[r²SCAN+rVV10] GeO [Pmma]: E_form = -1.05 eV atom⁻¹ [measured: GeO (phase not stated): formation enthalpy = -262 kJ/mol (298 K)]
[RPA@r²SCAN] anatase-type SnO2: E_form = -1.84 eV atom⁻¹ [measured: SnO2 (P42/mnm): formation enthalpy = -580.9 kJ/mol (298 K, Barin thermochemical tables)]
[HSE] NiAgCu2 [P2/m] (remark: doubtful: it includes the strain energy of another functional's geometry): E_form = 0.19 eV atom⁻¹
[PBEsol+SOC] Cs2PdBr3Cl [Amm2] (remark: doubtful: it includes the strain energy of another functional's geometry): E_form = -1.36 eV atom⁻¹
[r²SCAN] FeCo2PtNi4 [Pmmm]: E_form = -0.09 eV atom⁻¹
[rVV10] SnSSe [Ima2]: E_form = -0.28 eV atom⁻¹
[r²SCAN+U] Rb2NpCl8 [C2/m]: E_form = -1.80 eV atom⁻¹
[r²SCAN] AcFeCoSi2 [I-4m2]: E_form = -0.46 eV atom⁻¹
[r²SCAN] Sr2Ru2Ge2N [C2/m]: E_form = -0.64 eV atom⁻¹
[r²SCAN] Hf11Co4Al9 [Cmmm]: E_form = -0.46 eV atom⁻¹
[r²SCAN+rVV10] Cs3Sr2PaTe6 [C2/m]: E_form = -1.54 eV atom⁻¹
[r²SCAN] YSc2SnC [P4/mmm]: E_form = -0.83 eV atom⁻¹
[r²SCAN] Ca3Pd [Pnma]: E_form = -0.42 eV atom⁻¹
[HSE] PbZnSe2 [P4/mmm] (remark: doubtful: it includes the strain energy of another functional's geometry): E_form = -0.09 eV atom⁻¹
[r²SCAN] HfNi5B2 [Immm]: E_form = -0.46 eV atom⁻¹
[r²SCAN] V2Se5 [Pmmn] (remark: doubtful: it includes the strain energy of another functional's geometry): E_form = -0.44 eV atom⁻¹